Ge8Se7S (P-1), F incorporated on the Se sublattice (F_Se), atomic position 2i: 0.03, 0.52, 0.15
functional: HSE
transition level above valence band (+1/-1): 0.92 eV
transition level below conduction band (+1/-1): 0.50 eV

SnAg2LaSi (I4mm)
functional: r²SCAN
states at the Fermi level per eV per atom of its element (La 5d): 0.42
states at the Fermi level per eV per atom of its element (La 4f): 0.076
states at the Fermi level per eV per atom of its element (Ag 4d): 0.045
states at the Fermi level per eV per atom of its element (Sn 5s): 0.017
states at the Fermi level per eV per atom of its element (Sn 5p): 0.28
states at the Fermi level per eV per atom of its element (Si 3p): 0.21

ottemannite Sn2S3 (Pnma)
functional: HSE06+D3
computed band gap: 1.06 eV
experiment: band gap = 1.1 eV (single crystal, XPS and inverse photoemission)

Au3Mg2Y3 (P63/mcm)
functional: r²SCAN
resistivity times mean free path along worst axis: 26.6 ×10⁻¹⁶ Ω m²